Computed values

Al2PAs (R-3m, rhombohedral) by r2SCAN => minimum optical phonon frequency ω_min at the Γ point (imaginary modes negative) 128.5 1/cm
CuSnO2 (P4mm, tetragonal), sheet, 1 layer by LDA (remark: doubtful) => cleavage energy 0.2 J/m²
hexagonal Sb2Te (P-3m1) by r2SCAN+rVV10 => formation enthalpy -0.1 eV per atom
Sc2NH (R-3m, rhombohedral) by PBE => formation enthalpy -1.1 eV per atom
CaSn (Cmcm, orthorhombic) by revPBE (remark: doubtful) => average vF 3.854 10⁵ m/s
AlB3N4 (P63mc) by rev-vdW-DF2 (remark: doubtful: it includes the strain energy of another functional's geometry) => alloy formation enthalpy from the P63mc parent compounds AlN and BN 219.9 meV/atom
Li2RhAs (F-43m, cubic) by r2SCAN, from the elastic constants => polycrystalline longitudinal sound velocity 4.93 km s⁻¹, polycrystalline transverse sound velocity 2.44 km s⁻¹, ΘD (elastic) 332 K
NaZn4Sb3 (P6_3/mmc, hexagonal) by r2SCAN+rVV10 => V/N 24 Å^3/atom; vs measured: volume 24.94 Å³/atom (295 K, diffraction)
Zn2AlAsSe2 (Imm2, orthorhombic) by r2SCAN+rVV10 => mp* (large electron polaron) 0.139 m0, dimensionless Fröhlich parameter α (electrons) 0.30, large electron polaron binding energy 10.3 meV, mode-averaged longitudinal polar-optical phonon energy 34 meV
Sm3Bi (Pm-3m) by r2SCAN (remark: 4f levels left out) => calculated band gap Eg 0.0 eV
YMgOs4B4 (F222, orthorhombic), no spin by r2SCAN => calculated band gap Eg 0.0 eV
H3B7O9 (C2, monoclinic) by PBE => crystallographic density Dx 0.71 g/cm^3, energy relative to competing phases 20 meV/atom, E_coh 6.00 eV per atom
NaCuO2 (Cmcm) by a learned potential, on slabs that it relaxed and DFT didn't => ⟨γ⟩_Wulff (MLIP-relaxed slabs, not DFT-relaxed) 0.49 J/m², surface area share of the dominant form in the equilibrium morphology (slabs relaxed by ML potential, not DFT) 68 %, equilibrium crystal shape (ECS) flatness (slabs relaxed by ML potential, not DFT) 2.2, Wulff shape elongation (MLIP-relaxed slabs, no DFT relaxation) 1.95, ECS sphericity from MLFF-relaxed slabs without DFT relaxation 0.73
Hf3S5Se (R3, rhombohedral), sheet, 2 layers by PET-OMat-S+D3(BJ) (machine-learned potential) => cleavage energy 0.4 J/m²
Sr2CaRuO6 (Fm-3m, cubic) by PBE => magnetic moment 0.0 μB/atom
GaAl2N3 (P3m1, trigonal) by PBEsol => V/N 11 Å^3/atom
SrRh3B2 (P6/mmm, hexagonal) by phonons alone in r2SCAN, at 300 K => r2SCAN electron mean free path at room temperature 21.7 nm
CdCN2 (R-3m, rhombohedral) by HSE06 with spin-orbit coupling => Eg,dir − Eg (HSE06+SOC) 0.05 eV, SOC-induced band gap narrowing (HSE06) 0.00 eV
α-Sc by PW91 => in-plane ρ0 × λ (⊥ c) 13.91 10⁻¹⁶ Ω m², ρλ along the c-axis 5.147 10⁻¹⁶ Ω m²
PdSeS (Pca2_1, orthorhombic) by HSE06 => calculated band gap Eg 0.5 eV; vs measured: PdSeS (alloy, Pbca): band gap 0.65 eV
CuAu-ordered Ga2SbAs, Pb substitutional on Ga, 1 in 16 by PBE => lattice parameter a 4.273 Å, unit-cell parameter c 6.039 Å, mean dopant-site bond length (CN = 4) 2.855 Å, relative variation of the volume per atom 2.747 %
TiSi2C3 (I-4m2, tetragonal), -2% biaxial strain in the (001) plane by PBE => minimum optical phonon frequency ω_min at the Γ point (imaginary modes negative) 203.2 1/cm
AgRh3 (Pm-3m, cubic) by PBE => transverse sound velocity vt of the polycrystalline aggregate 2.656 km s⁻¹, ΘD (elastic) 359.1 K
YNiGe3 (Cmmm, orthorhombic) by r2SCAN => formation enthalpy -0.6 eV per atom
β-B2O3 (Cmc21) by r2SCAN => magnetic moment 0.0 μB/atom
Zn3WN4 (Pmn2_1, orthorhombic), temperature: 300 by Boltzmann equation in PET-MAD, on a structure that the potential relaxed and DFT didn't => wave-like tunneling fraction of κL at room temperature from the Boltzmann transport equation with a machine learning potential 0.0 %, four-phonon scattering fraction for heat-carrying phonons at room temperature (BTE, MLIP) 8 %, phonon mean free path at which the normalized cumulative κL reaches 0.5 (BTE with an MLFF, T = 300 K) 239.3 nm
CsAuBr3 (Pm-3m, cubic) by r2SCAN+rVV10 => formation enthalpy -1.0 eV per atom
LaPdAl4 (Pmma) by r2SCAN => crystallographic density Dx 5.03 g/cm^3, E_coh 4.30 eV per atom, N(EF) 0.45 per eV per atom
Ac2O2Te (I4/mmm, tetragonal) by r2SCAN => clamped-ion permittivity ε∞ computed with the r2SCAN functional 5.64
KC4N3 (P-6m2, hexagonal) by r2SCAN => V/N 12 Å^3/atom
Ti5SiAs2 (I4/mcm, tetragonal) by PBEsol => magnetic moment 0.0 μB/atom
inverse perovskite K3AuO by HSE06@PBE => calculated Eg (direct) 1.908 eV